First-principles data

| Compound | Space group | Theory | Volume per atom [Å^3/atom] | experimental value |
|---|---|---|---|---|
| K2PaV2O7 | C2/m | r2SCAN+U | 17.1 | - |
| CuAlSSe | I2_12_12_1 | DFT (PBEsol) | 19.6 | - |
| Hf2InC | R-3m | PET-MAD-S 1.6 (machine-learned potential) | 17.4 | - |
| CsMoReO7 | Cc | r2SCAN+U+rVV10 | 15.8 | - |
| KSrCu2Cl6 | P-1 | r2SCAN+rVV10 | 29.0 | - |
| Ag3Ga3Te2O12 | Ia-3d | r2SCAN meta-GGA | 12.3 | - |
| Y5Au2Sb | I4/mcm | r2SCAN meta-GGA | 26.6 | - |
| MgHgTe2 | Pmn2_1 | DFT (PBEsol) | 34.0 | - |
| Nb6InAl | Pm-3 | r2SCAN meta-GGA | 18.0 | - |
| C4HN7O3 | P2_1/c | r2SCAN+rVV10 | 12.0 | volume = 12.90 Å³/atom (298 K, diffraction) |
| Mg3Cd2HgSe6 | P3m1 | DFT (PBEsol) | 27.3 | - |
| In3Al2P2As3 | R3m | DFT (PBEsol) | 24.9 | - |